DFT results

With EAM (force field), we obtain for 4H hexagonal silver (+2.4% isotropic strain within the (0001) plane) a volume of 17.5 A^3/atom. Experimentally, unstrained Ag (P63/mmc) has a volume of 18.04 Å³/atom (diffraction).

Calculations on silicon carbide (SiC) [P6₃/mmc] with DFT-PBEsol yield a volume of 8.3 A^3/atom. As measured, SiC (R3m) has a volume of 10.34 Å³/atom (diffraction).

Calculations on TbTe [Fm-3m] with DFT-PBE yield a volume of 29.5 A^3/atom. Experiment gives TbTe (Fm-3m) a volume of 28.51 Å³/atom (diffraction).

With AM05, we obtain for Ba7Sr [Fm-3m] a volume of 50.9 A^3/atom.

Calculations on KLi4Sb4 [Immm] with DFT-PBEsol yield a volume of 22.9 A^3/atom.

With DFT-PBE, we obtain for rock-salt lead selenide (at 6 GPa) a volume of 27.1 A^3/atom. Experimentally, PbSe (Fm-3m) at ambient pressure has a volume of 28.45 Å³/atom (120 K, diffraction).

With PET-OMAD-S (machine-learned potential), we obtain for ReSTe [F-43m] a volume of 21.1 A^3/atom. Experimentally, it has a volume of 21.11 Å³/atom (296 K, diffraction).

Calculations on KBa₂Nb₃O₁₀ [Amm2] with DFT-r2SCAN yield a volume of 14.6 A^3/atom.

Calculations on BeV₂O₆ [I-42d] with DFT-r2SCAN yield a volume of 18.1 A^3/atom.

Calculations on NbCo₂Al [P4/mmm] with DFT-r2SCAN yield a volume of 12.6 A^3/atom.

With DFT-r2SCAN, we obtain for RbLiCd₂Bi₂ [P-3m1] a volume of 31.5 A^3/atom.

With r²SCAN+rVV10, we obtain for Na2Sc2Sb2O [I4/mmm] a volume of 22.2 A^3/atom.

Calculations on Nb [Im-3m] (at 8 GPa) with DFT-r2SCAN yield a volume of 17.3 A^3/atom. When Nb (Im-3m) at ambient pressure is measured, the volume is 18.07 Å³/atom (diffraction).

Calculations on In₃P₂SBr [Pmn2₁] with r²SCAN+rVV10 yield a volume of 27.4 A^3/atom.

Calculations on Ba2InVO6 [Fm-3m] with DFT-PBEsol yield a volume of 13.2 A^3/atom.

Calculations on iron germanium sulfide (Fe₂GeS₄) [I-42m] with DFT-r2SCAN yield a volume of 22.8 A^3/atom.